Calculated properties

crystal & space group & functional & result & measured \\
\hline
CsBC$_{3}$BrF$_{9}$ & P2$_{1}$3 & r2SCAN shifted to the HSE06 gap & n$_{∞}$ 1.48; optical dielectric constant 2.20; refractive index n (λ = 589 nm) 1.49; V$_{d}$ 72; direct absorption onset at α = 1 μm⁻¹ 7.65 eV; calculated excess of the optical onset over the energy gap 0.02 eV & - \\
CsZnF3 & P63/mmc & r2SCAN shifted to the HSE06 gap & n$_{∞}$ 1.49; optical dielectric constant 2.23; refractive index n (λ = 589 nm) 1.50; optical anisotropy Δn in the long-wavelength limit 0.014; birefringence value (Δn) at λ = 589 nm 0.015; V$_{d}$ 88 & - \\
Rb$_{3}$NpO$_{4}$(OH)$_{2}$·H$_{2}$O & P2$_{1}$/c & r2SCAN shifted to the HSE06 gap & n$_{∞}$ 1.70; optical dielectric constant 2.90; refractive index n (λ = 589 nm) 1.73; optical anisotropy Δn in the long-wavelength limit 0.112; birefringence value (Δn) at λ = 589 nm 0.119; V$_{d}$ 35 & - \\
BaSm$_{2}$ZnO$_{5}$ & Pnma & r2SCAN shifted to the HSE06 gap & n$_{∞}$ 2.01; optical dielectric constant 4.02; refractive index n (λ = 589 nm) 2.04; optical anisotropy Δn in the long-wavelength limit 0.023; birefringence value (Δn) at λ = 589 nm 0.025; V$_{d}$ 39 & - \\
Rb4MgF6 & R-3c & r2SCAN shifted to the HSE06 gap & n$_{∞}$ 1.43; optical dielectric constant 2.04; refractive index n (λ = 589 nm) 1.43; optical anisotropy Δn in the long-wavelength limit 0.003; birefringence value (Δn) at λ = 589 nm 0.003; V$_{d}$ 100 & - \\
Y$_{3}$PdO$_{6}$ & R-3 & r2SCAN shifted to the HSE06 gap & n$_{∞}$ 2.10; optical dielectric constant 4.42; refractive index n (λ = 589 nm) 2.22; optical anisotropy Δn in the long-wavelength limit 0.001; birefringence value (Δn) at λ = 589 nm 0.027; direct absorption onset at α = 1 μm⁻¹ 2.45 eV & - \\
C$_{6}$H$_{2}$Cl$_{3}$NO$_{2}$ & P-1 & r2SCAN+rVV10 shifted to the HSE06 gap & n$_{∞}$ 1.87; optical dielectric constant 3.49; refractive index n (λ = 589 nm) 1.94; optical anisotropy Δn in the long-wavelength limit 0.346; birefringence value (Δn) at λ = 589 nm 0.412; V$_{d}$ 14 & - \\
potassium strontium hexanitrocuprate(II) & Fmmm & r2SCAN shifted to the HSE06 gap & n$_{∞}$ 1.69; optical dielectric constant 2.84; refractive index n (λ = 589 nm) 1.73; optical anisotropy Δn in the long-wavelength limit 0.075; birefringence value (Δn) at λ = 589 nm 0.094; V$_{d}$ 17 & - \\
Ba$_{2}$AgCuSe$_{2}$F$_{2}$ & P-4m2 & r2SCAN shifted to the HSE06 gap & n$_{∞}$ 2.29; optical dielectric constant 5.22; refractive index n (λ = 589 nm) 2.44; optical anisotropy Δn in the long-wavelength limit 0.095; birefringence value (Δn) at λ = 589 nm 0.155; direct absorption onset at α = 1 μm⁻¹ 2.46 eV & - \\
Fr2PdPo2 & Immm & r2SCAN+rVV10 shifted to the HSE06 gap & n$_{∞}$ 2.88; optical dielectric constant 8.31; optical anisotropy Δn in the long-wavelength limit 1.036; birefringence value (Δn) at λ = 589 nm 0.975; direct absorption onset at α = 1 μm⁻¹ 1.61 eV & - \\
In$_{2}$HfF$_{6}$ & P-3m1 & r2SCAN+rVV10 shifted to the HSE06 gap & n$_{∞}$ 1.84; optical dielectric constant 3.40; refractive index n (λ = 589 nm) 1.91; optical anisotropy Δn in the long-wavelength limit 0.104; birefringence value (Δn) at λ = 589 nm 0.135; V$_{d}$ 17 & - \\
BaCoCm$_{2}$O$_{5}$ & Immm & r2SCAN+U shifted to the HSE06 gap & n$_{∞}$ 2.16; optical dielectric constant 4.66; refractive index n (λ = 589 nm) 2.22; optical anisotropy Δn in the long-wavelength limit 0.035; birefringence value (Δn) at λ = 589 nm 0.044; V$_{d}$ 24 & - \\
Sm$_{2}$O$_{2}$(CN$_{2}$) & P-3m1 & r2SCAN shifted to the HSE06 gap & n$_{∞}$ 1.96; optical dielectric constant 3.85; refractive index n (λ = 589 nm) 2.00; optical anisotropy Δn in the long-wavelength limit 0.306; birefringence value (Δn) at λ = 589 nm 0.335; V$_{d}$ 36 & - \\
MgGa2O4 & Cm & r2SCAN shifted to the HSE06 gap & n$_{∞}$ 1.82; optical dielectric constant 3.32; refractive index n (λ = 589 nm) 1.85; optical anisotropy Δn in the long-wavelength limit 0.010; birefringence value (Δn) at λ = 589 nm 0.009; V$_{d}$ 46 & MgGa2O4 (spinel, Fd-3m): refractive index 1.88 (single crystal, at 600 nm, ellipsometry) \\
Ba$_{3}$CaPu$_{2}$O$_{9}$ & P-3m1 & r2SCAN shifted to the HSE06 gap & n$_{∞}$ 2.03; optical dielectric constant 4.13; refractive index n (λ = 589 nm) 2.08; optical anisotropy Δn in the long-wavelength limit 0.026; birefringence value (Δn) at λ = 589 nm 0.029; V$_{d}$ 25 & - \\
RbGaSn2F8 & P-1 & r2SCAN+rVV10 shifted to the HSE06 gap & n$_{∞}$ 1.67; optical dielectric constant 2.80; refractive index n (λ = 589 nm) 1.71; optical anisotropy Δn in the long-wavelength limit 0.057; birefringence value (Δn) at λ = 589 nm 0.068; V$_{d}$ 30 & - \\
wurtzite cadmium telluride & - & r2SCAN shifted to the HSE06 gap+SOC & n$_{∞}$ 2.66; optical dielectric constant 7.08; refractive index n (λ = 589 nm) 2.98; optical anisotropy Δn in the long-wavelength limit 0.015; birefringence value (Δn) at λ = 589 nm 0.031; direct absorption onset at α = 1 μm⁻¹ 1.47 eV & CdTe (F-43m): refractive index 2.67 (below the gap), electronic permittivity 7.1 \\
Bi$_{12}$SnO$_{20}$ & I23 & r2SCAN shifted to the HSE06 gap+SOC & n$_{∞}$ 2.38; optical dielectric constant 5.66; refractive index n (λ = 589 nm) 2.50; V$_{d}$ 14; direct absorption onset at α = 1 μm⁻¹ 3.49 eV; calculated excess of the optical onset over the energy gap 0.26 eV & - \\
LiAgPbBr4 & Imma & r2SCAN shifted to the HSE06 gap+SOC & n$_{∞}$ 2.10; optical dielectric constant 4.39; refractive index n (λ = 589 nm) 2.20; optical anisotropy Δn in the long-wavelength limit 0.054; birefringence value (Δn) at λ = 589 nm 0.059; V$_{d}$ 13 & - \\
NaLiPtO3 & P21/m & r2SCAN shifted to the HSE06 gap & n$_{∞}$ 2.14; optical dielectric constant 4.58; refractive index n (λ = 589 nm) 2.22; optical anisotropy Δn in the long-wavelength limit 0.291; birefringence value (Δn) at λ = 589 nm 0.331; V$_{d}$ 18 & - \\
SrPu(BO$_{3}$)$_{2}$ & R-3 & r2SCAN shifted to the HSE06 gap & n$_{∞}$ 1.80; optical dielectric constant 3.23; refractive index n (λ = 589 nm) 1.83; optical anisotropy Δn in the long-wavelength limit 0.072; birefringence value (Δn) at λ = 589 nm 0.085; V$_{d}$ 28 & - \\
C18H10Cl2N2O4 & P21/c & r2SCAN+rVV10 shifted to the HSE06 gap & n$_{∞}$ 2.06; optical dielectric constant 4.23; refractive index n (λ = 589 nm) 2.27; optical anisotropy Δn in the long-wavelength limit 0.492; birefringence value (Δn) at λ = 589 nm 0.634; direct absorption onset at α = 1 μm⁻¹ 1.97 eV & - \\
Ni5O4(AsO4)2 & C2 & r2SCAN+U shifted to the HSE06 gap & n$_{∞}$ 2.52; optical dielectric constant 6.34; refractive index n (λ = 589 nm) 2.29; optical anisotropy Δn in the long-wavelength limit 0.589; birefringence value (Δn) at λ = 589 nm 0.442; direct absorption onset at α = 1 μm⁻¹ 1.58 eV & - \\
Na3Sn2TaSe6 & C2/m & r2SCAN+rVV10 shifted to the HSE06 gap & n$_{∞}$ 4.25; optical dielectric constant 18.1; refractive index n (λ = 589 nm) 2.22; optical anisotropy Δn in the long-wavelength limit 2.130; birefringence value (Δn) at λ = 589 nm 1.315; direct absorption onset at α = 1 μm⁻¹ 0.72 eV & - \\
CsLi2TlCl6 & Cm & r2SCAN+rVV10 shifted to the HSE06 gap & n$_{∞}$ 1.75; optical dielectric constant 3.07; refractive index n (λ = 589 nm) 1.81; optical anisotropy Δn in the long-wavelength limit 0.015; birefringence value (Δn) at λ = 589 nm 0.017; V$_{d}$ 17 & - \\
KTl$_{2}$TaSe$_{4}$ & I-42m & r2SCAN+rVV10 shifted to the HSE06 gap & n$_{∞}$ 2.56; optical dielectric constant 6.53; refractive index n (λ = 589 nm) 2.80; optical anisotropy Δn in the long-wavelength limit 0.197; birefringence value (Δn) at λ = 589 nm 0.259; V$_{d}$ 7.6 & - \\
spinel nickel germanate & - & r2SCAN+U shifted to the HSE06 gap & n$_{∞}$ 1.99; optical dielectric constant 3.94; refractive index n (λ = 589 nm) 2.03; V$_{d}$ 34; direct absorption onset at α = 1 μm⁻¹ 4.79 eV; calculated excess of the optical onset over the energy gap 0.89 eV & - \\
BaDyFe4O7 & P1 & r2SCAN+U shifted to the HSE06 gap & n$_{∞}$ 2.07; optical dielectric constant 4.29; refractive index n (λ = 589 nm) 2.27; optical anisotropy Δn in the long-wavelength limit 0.087; birefringence value (Δn) at λ = 589 nm 0.366; direct absorption onset at α = 1 μm⁻¹ 2.23 eV & - \\
Sr$_{2}$SnS$_{4}$ & Ama2 & r2SCAN+rVV10 shifted to the HSE06 gap & n$_{∞}$ 2.23; optical dielectric constant 4.97; refractive index n (λ = 589 nm) 2.34; optical anisotropy Δn in the long-wavelength limit 0.064; birefringence value (Δn) at λ = 589 nm 0.074; V$_{d}$ 15 & - \\
ScIn(AsO$_{4}$)$_{2}$ & I-4m2 & r2SCAN shifted to the HSE06 gap & n$_{∞}$ 1.88; optical dielectric constant 3.53; refractive index n (λ = 589 nm) 1.91; optical anisotropy Δn in the long-wavelength limit 0.115; birefringence value (Δn) at λ = 589 nm 0.120; V$_{d}$ 44 & - \\
Mg14ZnFeO16 & Pmmm & r2SCAN+U shifted to the HSE06 gap & n$_{∞}$ 1.76; optical dielectric constant 3.11; refractive index n (λ = 589 nm) 1.79; optical anisotropy Δn in the long-wavelength limit 0.013; birefringence value (Δn) at λ = 589 nm 0.015; V$_{d}$ 48 & - \\
K$_{5}$AuO$_{2}$Se & P4/mmm & r2SCAN+rVV10 shifted to the HSE06 gap & n$_{∞}$ 1.77; optical dielectric constant 3.13; refractive index n (λ = 589 nm) 1.83; optical anisotropy Δn in the long-wavelength limit 0.110; birefringence value (Δn) at λ = 589 nm 0.141; direct absorption onset at α = 1 μm⁻¹ 3.12 eV & - \\